Task: estimate the r2SCAN+rVV10 result for Na$_{2}$NpSbTe$_{4}$ in P2/m.
Answer: shortest Sb–Te bond length 3.10 angstrom, shortest Np–Te bond length 3.15 angstrom and shortest Na–Te bond length 3.20 angstrom

Q: What does r2SCAN+rVV10 give for C$_{4}$H$_{4}$BrKN$_{2}$O$_{3}$ in P2$_{1}$/c?
A: The modulus of rigidity is 8.1 GPa, the Young's modulus E is 21.4 GPa, the Poisson ratio (ν) is 0.33, the density ρ is 2.22 g/cc, the bulk modulus −V(∂P/∂V) is 19.0 GPa and the A$_{U}$ is 1.2.

Q: What does r²SCAN give for the (001) surface of SrCu4SbP2 in P4/mmm (ending in half a plane of Sr over P)?
A: The directionally averaged tensile surface stress is -0.2 N/m.

Q: What does GGA-PBEsol give for Al$_{8}$P$_{4}$As$_{3}$Sb in P3m1 (uniaxial strain ∥ [11$\bar{2}$0]: -1.5%)?
A: The energy difference ΔE with respect to the unstrained lattice is 1.757 meV atom⁻¹ and the axial stress under uniaxial loading (tensile positive) is -1.692 GPa.

Task: estimate the r²SCAN result for Li$_{4}$CdIn$_{2}$GeTe$_{2}$S$_{6}$ in P2.
Answer: modulus of rigidity 17 GPa and Young's modulus E 45 GPa

Q: What does r²SCAN give for an isolated Ge solute atom in C49 zirconium disilicide (remark: it replaces Si)?
A: The heat of solution ΔH$_{sol}$ at the solubility limit is 0.06 eV and the ΔV on adding the solute is 2.3 Å³ per solute atom.

Task: estimate the HSE06 result for magnesium nitride in R$\bar{3}$c.
Answer: calculated E$_{g}$ 2.31 eV
Experiment gives Mg3N2 (Ia-3) a band gap of 2.8 eV.

Task: estimate the r²SCAN result for Zr$_{3}$Al$_{4}$C$_{6}$ in R$\bar{3}$m.
Answer: pressure coefficient dω/dp of the highest optical phonon 5.6 cm-1/GPa, mode Grüneisen parameter γ(ω$_{max}$) 1.37, minimum mode Grüneisen parameter for frequencies at or above 50 cm-1 0.78 and bulk modulus (K) 199 GPa

Task: estimate the r2SCAN+rVV10 result for TeSe4 in Cc.
Answer: interlayer sliding barrier 3.75 meV/Å^2 and interlayer sliding barrier (at the harder gap if there are two) 3.75 meV/Å^2

Q: What does r2SCAN+rVV10 give for Ba$_{6}$Zn$_{6}$ZrS$_{14}$ in I4/mcm?
A: The VBM-referenced center of mass of the occupied S 3p partial DOS is -1.97 eV.

Q: What does r²SCAN give for Cu$_{2}$CdSiTe$_{2}$S$_{2}$ in C2 (300 K)?
A: The lattice thermal conductivity along the a axis within a single 100 nm grain is 1.6 W m-1 K-1, the b-axis lattice thermal conductivity of a single 100 nm grain is 1.8 W m-1 K-1 and the intragranular κ$_{lat}$ along the c axis (grain size 100 nm) is 1.8 W m-1 K-1.

Q: What does r²SCAN give for InAlN$_{2}$ in I$\bar{4}$2d (300 K)?
A: The lattice thermal conductivity is 56 W m-1 K-1, the κ$_{lat}$ without phonon-isotope scattering is 56 W m-1 K-1, the polycrystalline lattice thermal conductivity (100 nm grain size) is 15 W m-1 K-1, the thermal diffusivity of the lattice is 25 mm²/s, the volumetric heat capacity at constant volume is 2.25 MJ/(m³ K) and the heat-capacity-weighted relative anharmonic linewidth (% of phonon frequency) is 0.37.